First-principles data

crystal & space group & case & functional & remark & result & observed \\
\hline
NbMo3Se8 & P-6m2 & - & MN15-L & - & N(E) within ~0.4 eV of E$_F$ 0.216 states/eV per atom & - \\
Zn$_4$KSb$_3$O$_{12}$ & R3, No. 146 & - & r²SCAN & - & maximum directional lattice thermal conductivity at 300 K from the Boltzmann transport equation with r2SCAN 5.77 W/m-K & - \\
TiAs2O7 & C2/c & - & r2SCAN with HSE06 band edges & only lower bounds & E$_C$ − E$_F$ at the n-type dopability limit 0.31 eV & - \\
V$_4$GaGe & P4/mmm, tetragonal & - & r²SCAN & - & min. optical phonon freq. at Γ (imag. as negative) 134.2 cm-1 & - \\
La$_2$Ni$_3$ & Immm, orthorhombic & - & r²SCAN & - & atomic volume 19 Å3/atom & La2Ni3 (Cmce): volume = 19.68 Å³/atom (diffraction) \\
Ba₂ScAlS₅ & Cmc2₁, orthorhombic & absolute temperature 300 K & r2SCAN+rVV10 & - & phonon frequency below which 50% of the heat is carried 43 cm-1; phonon frequency below which 90% of the heat is carried 152 cm-1 & - \\
Ge$_5$C$_7$ & Cm, monoclinic & (001) in-plane biaxial strain of -2.4% & LDA & doubtful & E(ε) − E(0) 15.57 meV per atom & - \\
monoclinic Zn$_3$Mo$_2$O$_9$ (001) covered by SiO$_2$ (100) (P4$_1$2$_1$2), fit 3 & - & - & r2SCAN+rVV10 & - & shortest distance across the interface 1.59 Å & - \\
lithium carbide & Immm, orthorhombic & - & r²SCAN & - & elongation of the Wulff polyhedron 1.39; Wulff shape flatness 1.12; Wulff area ratio A$_{hkl}$/A$_{total}$ for the dominant form 60 %; weighted surface energy γ̄ (Wulff shape) 0.40 J m⁻²; E$_{form}$ (5 nm NP) -0.036 eV atom⁻¹; equilibrium crystal shape (ECS) sphericity Ψ 0.83 & - \\
Mo$_3$Co$_3$Cu & R3m, rhombohedral & at 8 GPa & r²SCAN & - & calculated bandgap energy 0.0 eV & - \\
α-gallium oxide & - & (10$\bar{1}$0) in-plane biaxial strain of -3.6% & SevenNet-0 (machine-learned potential) & - & atomic volume 10 Å3/atom & unstrained Ga2O3 (C2/m): volume = 10.44 Å³/atom (273 K, diffraction) \\
C$_2$H$_9$N$_2$O$_5$PTi & P2$_1$/c, monoclinic & - & r2SCAN+U+rVV10 & - & 2p-projected electron count per C site in the occupied bands 2.9; occupied C 2p band centre relative to the VBM -4.94 eV; 3p-projected electron count per P site in the occupied bands 1.0; occupied P 3p band centre relative to the VBM -4.95 eV; 2p-projected electron count per O site in the occupied bands 5.0; occupied O 2p band centre relative to the VBM -2.36 eV & - \\
C$_{13}$H$_{11}$CuNO$_4$ & Cc, monoclinic & - & HSE06 & - & calculated bandgap energy 3.1 eV & - \\
Mo$_6$Os & C2/m, monoclinic & - & r²SCAN & - & bulk modulus K 287 GPa & - \\
tetragonal calcium tungstate & - & [001], [110] shear strain component = +1.5% & DD-r2SCANH & - & calculated lowest direct band-gap energy E$_{dir}$ 7.024 eV & - \\
Bi$_2$W$_2$O$_9$ & Pbcn, orthorhombic & N-on-O substitution, 8d: 0.09, 0.47, 0.99 & r2SCAN with HSE06 band edges & - & transition level ε(+3/+2) measured from the VBM 0.85 eV; transition level ε(+3/+2) measured down from the CBM 2.71 eV & - \\
GeBrF$_3$ & Cmc2$_1$, orthorhombic & - & the Bethe-Salpeter equation (on r2SCAN's bands) & - & BSE binding energy of the lowest singlet exciton 2.833 eV; exciton singlet–triplet splitting 601.7 meV; total oscillator strength per unit volume of the lowest-energy bright exciton 0.12 per nm³; offset above S$_1$ of the lowest singlet exciton that is not optically dark 0.000 meV; E(first bright exciton) − E(S$_1$) 9 meV & - \\
Ag$_6$GaAl$_5$ & C2/m, monoclinic & - & r²SCAN & - & 3p-projected electron count per Al site in the occupied bands 2.4; occupied Al 3p band center relative to the Fermi level -4.06 eV & - \\
LaAu$_6$Al$_3$ & P1, triclinic & - & r²SCAN & - & principal component of the electric field gradient at the lanthanum site 9.05 ×10²¹ V/m²; magnitude of e²qQ/h at the La site 45.1 MHz; highest-frequency La NQR line 9.64 MHz & - \\
Ba$_2$SrGa$_3$ & P$\bar{1}$, triclinic & - & PET-OMAD-S (machine-learned potential) & - & formation energy -0.4 eV atom⁻¹ & - \\
Ni$_6$ZnSb & P$\bar{6}$m2, hexagonal & - & r²SCAN & - & elastic constant C$_{11}$ 298 GPa; elastic constant C$_{12}$ 140 GPa; elastic constant C$_{13}$ 119 GPa; elastic constant C$_{33}$ 338 GPa; elastic constant C$_{44}$ 61.2 GPa & - \\
Zr$_3$S$_5$Te & P31m, trigonal & 2D sheet, layer number N = 1 & r2SCAN+D3(BJ) & - & cleaving energy 0.3 J m⁻² & - \\
Sr$_8$As$_2$N$_3$ & C2/m, monoclinic & - & r2SCAN+rVV10 & - & magnetic moment per atom 0.1 μB per atom & - \\
C15 NbCr$_2$ & Fd$\bar{3}$m, cubic & - & r²SCAN & - & √⟨u²⟩ per Cartesian component for Nb at 0 K 0.035 Å; √⟨u²⟩ per Cartesian component for Cr at 0 K 0.039 Å & - \\